- BiRbF₆ in Fm3̄m: PBE0 theoretical minimum direct band gap 6.71 eV, crystallographic density Dx 3.04 g/cc
- Rb5Tl2Pb2F11 in I4/mmm: DFT (r2SCAN) theoretical minimum direct band gap 3.35 eV
- CuGaTe2 in P-42c: hybrid DFT (HSE06) theoretical minimum direct band gap 0.96 eV; vs expt.: CuGaTe2 (I-42d): band gap 1.24 eV (at about 300 K)
- CdCN₂ in P6₃/mmc: hybrid DFT (HSE06) theoretical minimum direct band gap 3.39 eV
- SnMgCs₂H₆ in Fm3̄m: hybrid DFT (HSE06) theoretical minimum direct band gap 1.80 eV, theoretical band gap with SOC 0.56 eV, crystallographic density Dx 3.97 g/cc, energy relative to competing phases 209 meV atom⁻¹
- Ge3Se2Br2 in P21: hybrid DFT (HSE06) theoretical minimum direct band gap 1.50 eV
- Tl₂IBr in I4₁/amd: hybrid DFT (HSE06) theoretical minimum direct band gap 2.72 eV
- AcBiBr6 in P-6: hybrid DFT (HSE06) theoretical minimum direct band gap 3.33 eV
- CuBa₂AsS in P6₃/mmc: DFT (r2SCAN) theoretical minimum direct band gap 1.06 eV
- ScPbO₂F in Imma: hybrid DFT (HSE06) theoretical minimum direct band gap 3.85 eV
- BiTl₃Cl₆ in P4₂/m: hybrid DFT (HSE06) theoretical minimum direct band gap 3.69 eV
- PbP₂F₁₂ in P4̄m2: hybrid DFT (HSE06) theoretical minimum direct band gap 8.26 eV
- La₂BaO₄ in Cc: hybrid DFT (HSE06) theoretical minimum direct band gap 5.25 eV
- HgCsI₃ in P4/mbm: hybrid DFT (HSE06) theoretical minimum direct band gap 1.49 eV
- Al₂Co₄O₉ in P3̄c1: r2SCAN+U theoretical minimum direct band gap 2.55 eV
- RuCa₂H₆ in Fm3̄m: hybrid DFT (HSE06) theoretical minimum direct band gap 3.91 eV
- TaPrBa₂O₆ in C2/m: hybrid DFT (HSE06) (remark: 4f levels left out) theoretical minimum direct band gap 5.25 eV
- PtI2 in R-3: r2SCAN+rVV10 theoretical minimum direct band gap 1.34 eV
- In₂AgLiSe₄ in P222₁: hybrid DFT (HSE06) theoretical minimum direct band gap 1.67 eV
- FeBa₂SbO₆ in Fm3̄m: hybrid DFT (HSE06) theoretical minimum direct band gap 3.40 eV, crystallographic density Dx 6.89 g/cc
- Rb₂Cl₄O₄ in I4̄2m: hybrid DFT (HSE06) theoretical minimum direct band gap 4.53 eV, crystallographic density Dx 2.42 g/cc, energy relative to competing phases 88 meV atom⁻¹
- NaNbO3 in Pmc21: hybrid DFT (HSE06) theoretical minimum direct band gap 3.83 eV; vs expt.: optical gap 3.52 eV (orthorhombic, powder, diffuse reflectance Tauc plot)
- Sc₂Se₂S in Immm: hybrid DFT (HSE06) theoretical minimum direct band gap 1.83 eV
- CrF2 in P21/c: HSE06+D3 theoretical minimum direct band gap 3.92 eV, crystallographic density Dx 3.87 g/cc; vs expt.: density 3.79 g/cm³ (298 K)